We ran DFT-r2SCAN on LaCu2GaSi (space group I4mm, tetragonal) and found that its electric field gradient (EFG) Vzz at lanthanum nuclei is 3.74 ×10²¹ V/m², its La-site field-gradient asymmetry parameter is 0.00, its La quadrupolar coupling magnitude is 18.6 MHz, its max. NQR freq. (La) is 3.99 MHz, its electric field gradient (EFG) Vzz at copper nuclei is 1.32 ×10²¹ V/m² and its Cu-site field-gradient asymmetry parameter is 0.67.

We ran OFR2 on MgPtH4 (space group Immm, orthorhombic) and found that its mean atomic volume is 9.8 Å³/atom.

We ran r²SCAN+rVV10 on amorphous Si0.76Al0.24O1.74N0.09 (remark: a learned potential made the glass) and found that its minimum thermal conductivity at 300 K (Cahill-Pohl model) is 1.1 W/mK, its high-temperature k_min from the Cahill model is 1.3 W/mK, its longitudinal acoustic velocity is 6.39 km s⁻¹ and its transverse sound speed cT is 3.79 km s⁻¹.

When unstrained MnCo2Ge (Fm-3m) is measured, the saturation moment per atom is 1.267 μB (5 K, SQUID magnetometry). When MnCo2Ge (space group Fm-3m) (+2% biaxial strain in the (111) plane) is calculated with DFT-PBEsol, the net spin moment is 1.25 μB per atom.

In the lab, Co2TiAl (Fm-3m) shows a formation enthalpy of -220 kJ/mol, or -0.57 eV/atom (powder, 298 K, high-temperature direct synthesis calorimetry). We ran HSEsol on L21 Co2TiAl and found that its formation enthalpy is -0.64 eV/atom.

When p-type transport in sulvanite-type copper tantalum telluride is calculated with r²SCAN+SOC (remark: The undoped crystal's own electrons and holes change the coefficient by 10 μV/K or more up to 10¹⁸ per cm³ at 900 K, and the second set's often at heavier doping and lower temperature too. Those values hang on the gap, and on giving electrons and holes the same relaxation time. r2SCAN usually makes a gap too narrow. HSE06 gives these bands a gap of 1.58 eV), the Seebeck coefficient α for a doping density of 1e+18/cm³ at 600 K is 563 μV K⁻¹, the Seebeck coefficient α for a doping density of 1e+19/cm³ at 600 K is 366 μV K⁻¹, the Seebeck coefficient α for a doping density of 1e+20/cm³ at 600 K is 188 μV K⁻¹ and the Seebeck coefficient α for a doping density of 1e+21/cm³ at 600 K is 91 μV K⁻¹.

In experiments on Nb5Si3 (I4/mcm), the formation enthalpy is -452.2 kJ/mol. We ran DFT-r2SCAN on pentaniobium trisilicide (space group I4/mcm, tetragonal) and found that its formation enthalpy is -0.74 eV/atom.

When LiSr2AlSi2 (space group Ibam) is calculated with DFT-r2SCAN, the Sr quadrupolar coupling magnitude is 17.7 MHz, the max. NQR freq. (Sr) is 2.71 MHz, the electric field gradient (EFG) Vzz at aluminum nuclei is 0.79 ×10²¹ V/m², the Al-site field-gradient asymmetry parameter is 0.70, the Al quadrupolar coupling magnitude is 2.79 MHz and the max. NQR freq. (Al) is 0.777 MHz.

We ran DFT-r2SCAN on VIr on c-BN(001) and found that its energy per unit interface area is 3.36 J/m2.

We ran r²SCAN+SOC on p-type transport in lithium hexafluorotitanate (space group P42/mnm, tetragonal) and found that its maximum power factor per unit relaxation time (PF/τ) at 300 K is 6.4 ×10¹⁰ W/(m K² s), its maximum power factor per unit relaxation time (PF/τ) at 600 K is 15 ×10¹⁰ W/(m K² s) and its maximum power factor per unit relaxation time (PF/τ) at 900 K is 18 ×10¹⁰ W/(m K² s).

When SbO(AsO4) (space group P212121, orthorhombic) (calculated at 600 K) is calculated with DFT-r2SCAN, the 50% thermal conductivity accumulation frequency at 100 nm grain size is 62 cm⁻¹ and the 90% thermal conductivity accumulation frequency at 100 nm grain size is 170 cm⁻¹.

We ran HSE06+SOC on negative charge carriers (e⁻) in Ta2PdSe2S4 (space group C2/m, monoclinic) and found that its maximum power factor per unit relaxation time (PF/τ) at 300 K is 5.2 ×10¹⁰ W/(m K² s), its maximum power factor per unit relaxation time (PF/τ) at 600 K is 9.6 ×10¹⁰ W/(m K² s) and its maximum power factor per unit relaxation time (PF/τ) at 900 K is 13 ×10¹⁰ W/(m K² s).